crystal	space group	system	measured	functional	remark	result
CoCrN2	No. 122	-	-	HSE	-	theoretical energy gap for one spin direction 1.78 eV
BaIn2As2	No. 10	-	-	r2SCAN with spin–orbit coupling	The undoped crystal's own electrons and holes change the coefficient by 10 μV/K or more up to 10¹⁸ per cm³ at 600 K and up to 10¹⁹ at 900 K, and the second set's often at heavier doping and lower temperature too. Those values hang on the gap, and on giving electrons and holes the same relaxation time. r2SCAN usually makes a gap too narrow. HSE06 gives these bands a gap of 0.67 eV	300 K conductivity-to-relaxation-time ratio (undoped) 7e-05 ×10¹⁸ per Ω m s; 600 K conductivity-to-relaxation-time ratio (undoped) 0.023 ×10¹⁸ per Ω m s; 900 K conductivity-to-relaxation-time ratio (undoped) 0.19 ×10¹⁸ per Ω m s
Y3ScAg4	No. 123	-	-	r²SCAN	-	mean atomic volume 22.8 A^3/atom
YZnPO	No. 166	lithium dopant on a zinc site	-	r2SCAN with HSE06 band edges	-	ε(-/0) − E_v 0.02 eV; E_c − ε(-/0) 2.02 eV
C7H12ClNO6	P-1	-	-	r2SCAN+rVV10	-	first-neighbor distance r(H–O) 0.97 Å; first-neighbor distance r(H–N) 1.04 Å; first-neighbor distance r(C–H) 1.08 Å; first-neighbor distance r(C–O) 1.25 Å; shortest C–C bond length 1.37 Å; first-neighbor distance r(H–Cl) 2.00 Å
Sr4NiPtCu2P4	No. 44	-	-	r2SCAN-L	-	mean atomic volume 20.9 A^3/atom
CsAsSe2	Pbca	interstitial H, in the growth that favours it most	-	r2SCAN+rVV10 with HSE06 band edges	further charges may be stable	energy of formation for net charge +1 with the electron chemical potential at the VBM 0.64 eV; energy of formation for net charge -1 with the electron chemical potential at the VBM 2.40 eV
Cr2Se3	No. 2	-	Cr2Se3 (R-3): volume = 19.49 Å³/atom (diffraction)	r²SCAN	-	mean atomic volume 20.4 A^3/atom
Ge3HfO8	Cmmm	-	-	r²SCAN	-	lowest zone-center optical phonon frequency (negative if imaginary) 84.91 cm⁻¹; orientation-averaged phonon thermal conductivity at 300 K 15.06 W m-1 K-1; mean κ_lat of the monoisotopic crystal at T = 300 K 15.32 W m-1 K-1
PdSeO3	No. 12	carbon dopant on an oxygen site, Wyckoff position 4i (0.11, 0, 0.87), chemical potentials set by the decomposition products	-	r2SCAN+rVV10 with HSE06 band edges	-	energy of formation for net charge +1 with the electron chemical potential at the VBM 4.98 eV; energy of formation for net charge 0 with the electron chemical potential at the VBM 4.61 eV; energy of formation for net charge -1 with the electron chemical potential at the VBM 5.91 eV; energy of formation for net charge -2 with the electron chemical potential at the VBM 8.10 eV
Zr3TiVAg	No. 139	-	-	GGA-PBEsol	doubtful	DOS within ~0.4 eV of E_F 1.258 states/eV per atom; spin polarization near the Fermi level -5.48 %; largest on-site spin moment 1.171 Bohr magnetons
Fe3CoPt4	No. 12	-	-	optPBE-vdW	-	DOS within ~0.2 eV of E_F 0.694 states/eV per atom; spin polarization near the Fermi level -41.67 %; largest on-site spin moment 2.879 Bohr magnetons
PdAuAl2	No. 123	-	-	r²SCAN	-	density of states at the Fermi level with spin-orbit coupling 0.21 per eV per atom
SiSe2	I4/mcm	Al on Si's site, in the growth that favours it most	-	r2SCAN+rVV10 with HSE06 band edges	-	defect formation energy with E_F halfway between the VBM and CBM 0.26 eV
1T-HfSe2	No. 164	-	-	r2SCAN+rVV10	-	gravimetric heat capacity at constant volume (298 K) 0.213 J/(g K)
BeIn5O8	No. 216	-	-	GGA-PBEsol	-	mean atomic volume 12.7 A^3/atom